Calculated properties

## glassy hafnium titanium oxide (Hf0.64Ti0.36O2)
r²SCAN+rVV10 results
remark: a learned potential made the glass
material density: 7.602 g/cm^3
Young's modulus E: 154.776 GPa
mean coordination of the cations: 6.275
average bond distance: 2.062 Å
ΔE_form: -3.578 eV/atom

## CaC2N2S2 (C2/c, monoclinic)
GGA-PBEsol results
volume per atom: 17 Å^3/atom
lab value: volume = 17.37 Å³/atom (diffraction)

## La4Sb2N2S (C2/m, monoclinic)
r²SCAN+rVV10 results
DOS at E_F with SOC: 0.11 per eV per atom

## I41/amd Sn(100) on R-3 ZnSnF6(01-12)
r²SCAN+rVV10 with HSE06 band edges results
remark: this method failed a lab check: a barrier's change between two metals on one substrate
n-type barrier height: 0.136 eV
p-type barrier height: 6.19 eV

## SrHfCu10 (Pmmm, orthorhombic)
r2SCAN meta-GGA results
ε″ (interband, 0.5 eV): 105
ε″ (interband, 0.75 eV): 70
ε″ (interband, 1 eV): 36
ε″ (interband, 1.25 eV): 19
ε″ (interband, 1.5 eV): 14
ε″ (interband, 2 eV): 10

## Na2AgAlP2 (Ibam)
r2SCAN meta-GGA results
average Bader charge of Na: 0.83 e
average Bader charge of Ag: -0.02 e
average Bader charge of Al: 2.15 e
average Bader charge of P: -1.90 e

## Cu2ZnGeS2Se2 (Fmm2)
PET-MAD-S 1.6 (machine-learned potential) results
mean phonon thermal conductivity κ_ph at a temperature of 300 K: 5.826 W/m-K
direction-averaged lattice contribution to the thermal conductivity at 300 K with every element isotopically pure: 5.900 W/m-K

## Cu2ZnSnSe4 (I-42m), Al on Zn's site, in the growth that favours it most
r²SCAN with HSE06 band edges results
formation energy with the Fermi level at midgap: 0.25 eV

## Ga3AlPN3 (Pm, monoclinic), uniaxial strain ∥ [100]: +0.8%
SevenNet-0 (machine-learned potential) results
volume per atom: 14 Å^3/atom

## A-type praseodymium sesquioxide (P-3m1, trigonal)
r2SCAN meta-GGA results
d_NN(Pr–O): 2.34 Å

## P63/mmc Co(10-10) on P42/nmc ZrO2(001), fit 2
r²SCAN+rVV10 with HSE06 band edges results
remark: this method failed a lab check: a barrier's change between two metals on one substrate
n-type barrier height: 1.47 eV
p-type barrier height: 4.22 eV

## Co3MoN4 (P-43m, cubic), double counting: fixed, bands: r2scan, kelvin: 600
r²SCAN+DMFT at 600 K with a fixed double counting results
magnetic-ion character at the poorer band edge in DMFT, set to 0 if gapless or if a wide band determines the gap: 0.00 %

## TlCu2O4 (C2/c, monoclinic)
HSE06 hybrid DFT results
calculated bandgap energy: 1.6 eV

## PdPt6Cu (P4/mmm, tetragonal)
r2SCAN meta-GGA results
ε″ (interband, 0.5 eV): 199
ε″ (interband, 0.75 eV): 98
ε″ (interband, 1 eV): 53
ε″ (interband, 1.25 eV): 38
ε″ (interband, 1.5 eV): 30
ε″ (interband, 2 eV): 21

## Cmcm NaAlF4(010)/F-43m GaP(100)
r²SCAN+rVV10 results
W_sep: 0.348 J m-2
shortest interatomic distance across the interface: 2.23 Å
dipole-induced potential shift at the interface: -1.02 eV

## RuAu3 (Pm-3m, cubic)
HSE06 hybrid DFT results
volume per atom: 16 Å^3/atom